Computed values

| Formula | Space group | System | Theory | Remark | Total magnetic moment per atom [μB per atom] | experiment |
|---|---|---|---|---|---|---|
| rhombohedral Cl<sub>8</sub>Li<sub>3</sub>Pu | R-3m | - | r²SCAN+rVV10 | - | 0.00 | - |
| cubic NpO<sub>3</sub>Rb | Pm-3m | - | r²SCAN+U | - | 0.00 | - |
| tetragonal BaMoO<sub>3</sub> | P4/mmm | - | r²SCAN+U | - | 0.00 | - |
| cubic CoNbPb | F-43m | lattice parameters set to NbIrPb values | DD-PBE0 | - | 0.00 | - |
| hexagonal triuranium octoxide | - | - | DFT (r2SCAN) | - | 0.18 | - |
| MnMoSe4 | P-6m2 | - | r²SCAN+rVV10 | - | 0.00 | - |
| trigonal BaIrO<sub>6</sub>Si | P312 | +1% strain applied along the [11-20] axis | optB86b-vdW | - | 0.17 | - |
| orthorhombic AgInTe<sub>3</sub>U | Cmcm | - | r²SCAN+rVV10 | - | 0.00 | - |
| cubic GaIrRuV | F-43m | at a pressure of 3 GPa | DFT (r2SCAN) | - | 0.25 | - |
| hexagonal IrMn<sub>3</sub>Nb<sub>2</sub> | P6<sub>3</sub>/mmc | - | DFT (r2SCAN) | - | 0.00 | - |
| LaCoSb2 | P4/nmm | - | DFT (r2SCAN) | - | 0.00 | - |
| triclinic Na<sub>4</sub>Cu(P<sub>3</sub>O<sub>9</sub>)<sub>2</sub>·4H<sub>2</sub>O | P-1 | - | r²SCAN+U | - | 0.02 | - |
| trigonal CrNaSe<sub>2</sub> | P-3m1 | - | r²SCAN+SOC | - | 0.75 | CrNaSe2 (R-3m): saturation moment per atom = 0.75 μB (single crystal, in a saturating field, 2 K, SQUID magnetometry) |
| tetragonal OTeZn<sub>2</sub> | I-42d | - | DFT (r2SCAN) | - | 0.00 | - |
| monoclinic CN<sub>3</sub>O<sub>2</sub>Rb | Pm | - | hybrid DFT (HSE06) | - | 0.00 | - |
| Na3RhO4 | P2/c | - | DFT (r2SCAN) | - | 0.00 | - |
| trigonal Cu<sub>2</sub>InSSe<sub>2</sub> | P-3m1 | - | hybrid DFT (HSE06) | - | 0.00 | - |
| Li2SiSe3 | Cmc21 | - | DFT (r2SCAN) | - | 0.00 | - |
| BaMnF6 | R-3 | - | r²SCAN+U | - | 0.38 | - |
| NbCu7 | Fm-3m | -0.8% biaxial strain in the (001) plane | DFT (PBEsol) | doubtful: a missing or small moment may come from starting with too little spin, or none | 0.00 | - |
| tetragonal BFeLaN | P4/nmm | - | DFT (r2SCAN) | - | 0.00 | - |
| orthorhombic FeGaO<sub>4</sub>Zn | Imma | - | DFT (r2SCAN) | - | 0.00 | - |
| orthorhombic AuF<sub>7</sub>Zn | Pmma | - | r²SCAN+rVV10 | - | 0.00 | - |
| orthorhombic ErISe | Pmmn | - | MS-B86bl | not the ground state | 1.00 | - |
| monoclinic AgMnS<sub>2</sub> | Cm | - | DFT (r2SCAN) | - | 0.00 | - |
| cubic BePd | P2<sub>1</sub>3 | - | DFT (r2SCAN) | - | 0.00 | - |
| triclinic Br<sub>10</sub>Ce<sub>6</sub>Ir | P-1 | - | r²SCAN+U | - | 0.00 | - |
| Ag2Ta2Se5 | P21/m | - | r²SCAN+rVV10 | the magnetic order is undecided | 0.06 | - |
| BaPd2Sn | Pmmn | - | DFT (r2SCAN) | - | 0.00 | - |
| monoclinic CdRu<sub>3</sub>W<sub>3</sub> | Cm | - | DFT (r2SCAN) | the magnetic order is undecided | 0.01 | - |
| hexagonal CoO<sub>3</sub>Ra | P6<sub>3</sub>/mmc | - | r²SCAN+U | - | 0.00 | - |
| B2 MnRh | - | - | DFT (PBEsol) | - | 2.02 | - |